formula  space group  system  functional  remark  result  experimental value
V3W2  C2/m, monoclinic  -  r²SCAN  -  plasma frequency 5.61 eV; rms Fermi velocity 4.04 ×10⁵ m/s; resistivity times mean free path 7.01 ×10⁻¹⁶ Ω m²; lowest plasma frequency 5.31 eV; highest plasma frequency 6.00 eV; resistivity times mean free path along best axis 6.38 ×10⁻¹⁶ Ω m²  -
GeLa6Zn  I4/mmm, tetragonal  -  r²SCAN  -  formation energy -0.3 eV/atom  -
orthorhombic samarium chromite  -  -  rVV10  4f moments left out  spin moment of Cr 2.24 μB  -
F2Fe3H4KO12P3  C2/c, monoclinic  -  r2SCAN+U  -  nearest neighbours (H–O) 0.99 Å; nearest neighbours (P–O) 1.50 Å; nearest neighbours (H–F) 1.71 Å; nearest neighbours (Fe–O) 2.00 Å; nearest neighbours (K–O) 2.86 Å  -
cubic Sc2O3  Ia-3  F on O's site next to F on O's site  HSE06  shallow levels aren't counted  highest stable charge 2 e; lowest stable charge -2 e  -
Te2O3F2  P-1  (001) surface  r2SCAN+rVV10  -  surface ionization energy 7.5 eV  -
Ho3Rb3S8U  R-3m, rhombohedral  -  r2SCAN+rVV10  -  electron mass (in the ab plane) 3.2 m_e  -
CuZn2InSe4  I-42m  In on Zn's site  HSE06  -  transition level above valence band (+1/0) 1.42 eV; transition level below conduction band (+1/0) 0.01 eV  -
K2NaMnH6  P-3m1  -  r²SCAN  -  volume 16 Å³/atom  -
AgAmBr6Fr2  Fm-3m, cubic  -  r2SCAN+rVV10 shifted to the HSE06 gap  -  direct absorption at 589 nm 2.8 per μm; efficiency of an ideal solar cell 0.5 μm thick by direct absorption 18.4 %  -
Cr3(PO4)2 (chromium(II) phosphate)  P-1, triclinic  -  r2SCAN+U  -  electron mass (at 22° from [1−10]) 10 m_e; electron mass (at 13° from a) 15 m_e; electron mass (at 15° from the normal to the ab plane) 23 m_e  -
amorphous Si3N4  -  Zr_Si, mean value for the sites sampled  HSE06  this method missed its lab check in oxides; a learned potential made the glass; only 1 of 6 sites gave a value  vertical level above valence band (charge +1 to 0) 1.23 eV; vertical level below conduction band (charge +1 to 0) 3.25 eV  -
Mg2GeO4  Fddd  -  PBEsol  -  bulk modulus 116 GPa  Mg2GeO4 (Pnma): bulk modulus 124.6 GPa (powder, synchrotron XRD in a diamond-anvil cell)
As4Cu3ReV4  I4mm, tetragonal  -  PET-MAD-S 1.6 (machine-learned potential)  -  volume 14 Å³/atom  -
Ga2GeS  I-42d, tetragonal  (110) surface, outermost layer Ga2GeS, subsurface Ga2GeS  r²SCAN  -  surface energy 0.7 J/m2  -
BaCu2O8P2  P-1, triclinic  -  r2SCAN shifted to the HSE06 gap  -  onset of direct absorption at 1 per μm 3.99 eV; theoretical onset above band gap 0.04 eV; onset of direct absorption at 10 per μm 4.28 eV; direct absorption at 589 nm 0.00 per μm; efficiency of an ideal solar cell 0.5 μm thick by direct absorption 0.0 %  -